According to DFT (PBE), a neutral Al interstitial in Zr10Al6O (P-31m) (34-atom cell) has a D(E) averaged from about 0.4 eV below to about 0.4 eV above EF of 0.831 states/eV per atom.
At the r2SCAN meta-GGA level, Ti4In2BC (P-3m1) shows a mass per unit volume of 5.91 g cm⁻³, a crystal binding energy relative to isolated atoms of 5.29 eV/atom and a DOS at EF of 0.477 per eV per atom.
According to DFT (PBEsol), vacancy-ordered double perovskite cesium hexachlorostannate(IV) (remark: doubtful) has a direction-averaged hole mass mh (harmonic mean) of 1.676 m0.
According to r2SCAN meta-GGA, K2CoMnS4 (F222) has a mass per unit volume of 2.71 g cm⁻³, an E_hull (compound itself excluded from the hull) of 17 meV per atom and a crystal binding energy relative to isolated atoms of 3.69 eV/atom.
At the r2SCAN+rVV10 level, cuprous iodide (P4_2/mnm) shows a cell volume per atom of 27 Å3/atom. Experimentally, CuI (F-43m) has a volume of 27.74 Å³/atom (diffraction).
According to r2SCAN meta-GGA, SrNb3Sn5 (P6/mmm) has a calculated E_gap of 0.0 eV.
According to r2SCAN meta-GGA, β-copper tetraborate has a cell volume per atom of 7 Å3/atom.
At the r2SCAN meta-GGA level, KWO2N (P4mm) shows a net spin moment of 0.0 μ_B/atom.
At the DFT-LDA level, the CdSnSb2 (11-20) surface (R3m) (9.4 Å thick film) shows a VBM depth below vacuum of 4.6 eV.
According to PBE+D3(BJ), lithia (Fm-3m) (remark: without LO-TO splitting) has a highest phonon wavenumber at q = 0 (without LO–TO splitting) of 571 cm^-1. In experiments on it, the highest zone-centre phonon is 520 cm⁻¹ (antifluorite, powder, Raman spectroscopy).
According to r2SCAN+rVV10, from the optical spectrum, 2H-NbTe2 (P63/mmc) has a free-carrier plasma energy of 1.53 eV.
At the r2SCAN linear response, mean field level, NaMnO2 (Pmmn) shows a molecular-field Néel point from a linear-response calculation of 364 K.
At the DFT-LDA level, half-Heusler titanium cobalt antimonide (F-43m) ((001) plane strained biaxially by -1.2%) (remark: doubtful) shows a direction-averaged hole mass mh (harmonic mean) of 0.781 m0. In experiments on unstrained TiCoSb (half-Heusler C1b, F-43m), the hole mass is 0.59 m_e (single crystal, light holes, ARPES).
According to RPBE, BaMg4 (I4/mmm) has a D(E) averaged from about 0.2 eV below to about 0.2 eV above EF of 0.842 states/eV per atom, an elastic stiffness constant C11 of 21.62 GPa, an elastic stiffness constant C12 of 21.87 GPa, an elastic stiffness constant C13 of 20.91 GPa, an elastic stiffness constant C33 of 33.05 GPa and an elastic stiffness constant C44 of 13.88 GPa.
At the PET-OMAD-S (machine-learned potential) level, In2AlSb3 (I-4m2) shows a bulk modulus B0 of 46 GPa.
According to r2SCAN meta-GGA, chalcopyrite AGS (I-42d) has a high-frequency relative permittivity of 6.27. In the lab, it shows an electronic permittivity of 5.7 (optical reflectivity).
At the r2SCAN meta-GGA level, Ca3Ga8 (Immm) shows a mass per unit volume of 4.81 g cm⁻³, an E_hull (compound itself excluded from the hull) of 4 meV per atom, a crystal binding energy relative to isolated atoms of 3.15 eV/atom and a DOS at EF of 0.32 per eV per atom.
According to r2SCAN meta-GGA, SrMnOS (P63mc) has a net spin moment of 0.0 μ_B/atom.
At the DFT (PBEsol) level, InAl2AsBi2 (Cm) shows a lowest zone-centre optic mode frequency (negative when imaginary) of 28.01 cm^-1.
According to DFT-LDA, the ordered Hg0.5Mg0.5Te (11-20) surface (R3m) (9.2 Å thick film) has an E_vac − E_CBM of 4.3 eV.
According to HSE06 hybrid DFT, NaLi5YSb3 (P6_3mc) has a calculated E_gap of 0.7 eV.
At the PW91 level, the (11-20) surface of KNaI2 (R-3m) (4.7 Å film) (remark: doubtful: it includes the strain energy of another functional's geometry) shows a surface energy σ of 0.2 J/m^2.
At the PET-MAD-S 1.6 (machine-learned potential) level, β-trisilicon tetranitride (at a pressure of 8 GPa) shows a lowest zone-centre optic mode frequency (negative when imaginary) of 174.2 cm^-1.
At the r2SCAN meta-GGA level, Cr3O8 (P2_1/c) shows a mass per unit volume of 3.07 g cm⁻³, an E_hull (compound itself excluded from the hull) of 37 meV per atom and a crystal binding energy relative to isolated atoms of 4.81 eV/atom.